Simulation summary

rhombohedral SnSb2Te4(0001)/cubic ThO2(111) heterojunction by r²SCAN+rVV10 with HSE06 band edges => ΔEv (SnSb2Te4 relative to ThO2) 2.11 eV, ΔEc (SnSb2Te4 relative to ThO2) -3.70 eV
monoclinic C12H20F2GeN2O2 (C2/c, No. 15) by r²SCAN+rVV10 => volume per atom 8.2 Å³/atom
amorphous HfAlLaOx (Hf:Al:La = 45:33:22) by r²SCAN+rVV10 (remark: a learned potential made the glass) => density ρ 6.984 g cm⁻³, Young's modulus of elasticity 127.786 GPa, average number of nearest neighbors per cation 5.899, mean bond length 2.138 Å, per-atom formation energy -3.596 eV atom⁻¹
rhombohedral ordered Mg0.5Hg0.5Cl (R-3m, No. 166) by r²SCAN+rVV10 => minimum Mg–Cl interatomic distance 2.48 Å, nearest-neighbour spacing d(Hg–Hg) 3.57 Å
Ba2MgBiAs (Cmc21) by r²SCAN+rVV10 => ΔEf -1.14 eV atom⁻¹
Rh6PdCu (C2/m), C2/m order with 83% unlike pairs by PBEsol => volume per atom 13.4 Å³/atom
monoclinic LiYI4 (C2/m, No. 12) by HSE06+D3 => lowest optical phonon frequency at Γ (imaginary shown as negative) 43.55 cm^-1
amorphous LaAlO3, interstitial O, mean over sites by HSE06 (remark: this method missed its lab check; a learned potential made the glass; only 1 of 6 sites gave a value) => Et − EV, vertical transition 0 → +1 -0.36 eV, vertical transition level (0 → +1), depth below the conduction band minimum 5.66 eV, Et − EV, vertical transition -1 → 0 -0.04 eV, vertical transition level (-1 → 0), depth below the conduction band minimum 5.36 eV
MoNi5Rh6 (Cmmm) by r²SCAN with spin–orbit coupling => μ₀M_spin 0.49 T
orthorhombic Mo12FeSi3 (Pmmm, No. 47) by r2SCAN => Mo 4d orbital occupancy per atom 5.3, centre of gravity of the occupied Mo 4d states with respect to the Fermi energy -3.00 eV, Fe 3d orbital occupancy per atom 6.5, centre of gravity of the occupied Fe 3d states with respect to the Fermi energy -3.20 eV, Si 3p orbital occupancy per atom 2.8, centre of gravity of the occupied Si 3p states with respect to the Fermi energy -4.35 eV
MgTi5Mn4 (P4/mmm) by r2SCAN => imaginary part of the interband dielectric function at 0.5 eV 69, imaginary part of the interband dielectric function at 0.75 eV 54, imaginary part of the interband dielectric function at 1 eV 37, imaginary part of the interband dielectric function at 1.25 eV 34, imaginary part of the interband dielectric function at 1.5 eV 26, imaginary part of the interband dielectric function at 2 eV 24
Au, -1.5% (111) biaxial strain by EAM (force field) => volume per atom 16.8 Å³/atom; vs experiment: unstrained Au (Fm-3m): volume 16.88 Å³/atom (293 K, diffraction)
LiMgVO4 (Cmcm) by r²SCANh => calculated smallest valence-to-conduction band separation at the same k-point 4.94 eV; vs experiment: band gap 3.43 eV (powder, UV-Vis diffuse reflectance)
orthorhombic Mo3AlGa2Sb3 (Fmm2, No. 42), (100) biaxial strain, ε∥ = -2.4%, ε⊥ = 0 by PET-OMAD-S (machine-learned potential) => lowest optical phonon frequency at Γ (imaginary shown as negative) 107.0 cm^-1
YPd5As (P4/mmm), (001) surface, ending in half a plane of As over 2 Pd by r2SCAN => vacuum work function 5.16 eV
tetragonal ordered Ge0.25Si0.75 (P-4m2, No. 115), -1.5% (001) biaxial strain by r2SCAN => lowest optical phonon frequency at Γ (imaginary shown as negative) 130.0 cm^-1, mean phonon thermal conductivity κph at a temperature of 300 K 92.70 W/(m K), 300 K lattice thermal conductivity (LTC) transverse to the c axis 96.57 W/(m K), lattice contribution to the c-axis thermal conductivity at 300 K 84.95 W/(m K), average κL at 300 K (isotopically pure) 103.7 W/(m K); vs experiment: Ge0.25Si0.75 (alloy, amorphous): thermal conductivity 0.76 W/(m K) (film, differential 3-omega), thermal conductivity 0.76 W/(m K) (298 K, sputtered film, out-of-plane), thermal conductivity 0.76 W/(m K) (298 K, cross-plane, sputtered film)
orthorhombic La4AgAu3 (Pmm2, No. 25) by r2SCAN => volume-specific absorption cross-section σ_abs/V of a small sphere in H₂O (400–700 nm) 31 μm²/μm³, volume-specific absorption cross-section σ_abs/V of a small sphere in H₂O (700–1350 nm) 5.6 μm²/μm³
monoclinic BaSe2S (P21, No. 4), temperature: 300 by r²SCAN+rVV10 => c-axis lattice thermal conductivity at 300 K from the Boltzmann transport equation with r2SCAN 1.63 W/(m K)
ilmenite-type TlSbO3 by r²SCAN+rVV10 => dE_g/dP -184 meV/GPa, calculated band-gap deformation potential dE_g/d ln V 4.74 eV, calculated hydrostatic deformation potential of the lowest direct gap (dE/d ln V) -0.71 eV, B 25.8 GPa
rhombohedral Hf2Co3Ir (R-3m, No. 166) by r2SCAN => imaginary part of the interband dielectric function at 3 eV 18, imaginary part of the interband dielectric function at 5 eV 9.4
tetragonal K2BiUO6 (P4/m, No. 83) by r2SCAN => E_hull 4 meV atom⁻¹, cohesive energy Ec 4.98 eV atom⁻¹, density ρ 6.56 g cm⁻³, DFT+SOC formation energy -2.301 eV atom⁻¹
amorphous Zr95Sr5 oxide by r²SCAN+rVV10 (remark: a learned potential made the glass) => harmonic specific heat at 500 K 0.540 J g⁻¹ K⁻¹, harmonic specific heat at 600 K 0.557 J g⁻¹ K⁻¹
cubic perovskite CsYbF3 by r²SCAN with spin–orbit coupling (remark: The undoped crystal's own electrons and holes change the coefficient by 10 μV/K or more up to 10²¹ per cm³ at 300 K, up to 10²¹ at 600 K and up to 10²¹ at 900 K, and the second set's often at heavier doping and lower temperature too. Those values, of which some even have their sign reversed, hang on the gap, and on giving electrons and holes the same relaxation time. r2SCAN can close a real gap. HSE06 gives these bands a gap of 1.18 eV; The holes are so heavy that they may hop rather than move in bands, which the calculation assumes) => thermoelectric power of the undoped crystal at 300 K with density-of-states scattering -69 uV/K, thermoelectric power of the undoped crystal at 600 K with density-of-states scattering -32 uV/K, thermoelectric power of the undoped crystal at 900 K with density-of-states scattering -26 uV/K
trigonal Rb3Cd2MnF9 (P-3m1, No. 164) by r²SCAN+U => F 2p orbital occupancy per atom 5.8, barycentre of the filled part of the F 2p band referenced to the valence band edge Ev -3.98 eV
tetragonal GdB2C2 (P4/mbm, No. 127) by r2SCAN => imaginary part of the interband dielectric function at 0.5 eV 44, imaginary part of the interband dielectric function at 0.75 eV 15, imaginary part of the interband dielectric function at 1 eV 5.0, imaginary part of the interband dielectric function at 1.25 eV 2.9, imaginary part of the interband dielectric function at 1.5 eV 3.6, imaginary part of the interband dielectric function at 2 eV 5.3
tetragonal Cu5ZnGa2 (P4/mmm, No. 123) by r2SCAN => shear elastic modulus 37.9 GPa, Young's modulus of elasticity 104 GPa, ν 0.38, density ρ 8.71 g cm⁻³, B 140 GPa, AU 16
cubic Cs2SnGeI6 (Fm-3m, No. 225) by r²SCAN+rVV10 shifted to the HSE06 gap => long-wavelength index of refraction 3.00, electronic contribution to the dielectric constant 8.99, n(589 nm) 3.02, direct-transition absorption onset at α = 1 × 10⁴ cm⁻¹ 0.65 eV, calculated absorption onset relative to the band gap 0.06 eV, direct-transition absorption onset at α = 10 × 10⁴ cm⁻¹ 1.56 eV
orthorhombic La3Li2Sn2 (Immm, No. 71) by r2SCAN => density ρ 5.334 g cm⁻³, average nearest-neighbor distance ⟨dNN⟩ 2.929 Å, lattice parameter a 4.642 Å, lattice parameter b 4.746 Å, lattice constant c 18.88 Å, ⟨d⟩ from the Li site to its 3 NNs 2.677 Å
orthorhombic V6Mo5Ru (Immm, No. 71) by r2SCAN => compression modulus 245 GPa
nowackiite (Cu6Zn3As4S12), (01-12) surface plane, top layer CuS, then CuS and Zn, from the bulk band edges by r2SCAN => surface electron affinity (EA) 4.33 eV
C2/c SnNb2O6(100) on P63/mmc InGaO3(0001) by r²SCAN+rVV10 with HSE06 band edges => ΔEv (SnNb2O6 relative to InGaO3) 2.06 eV, ΔEc (SnNb2O6 relative to InGaO3) 1.24 eV
orthorhombic MnCd2In4Pb2 (Immm, No. 71) by r2SCAN => density ρ 8.34 g cm⁻³, cohesive energy Ec 2.21 eV atom⁻¹, N(EF) 0.451 per eV per atom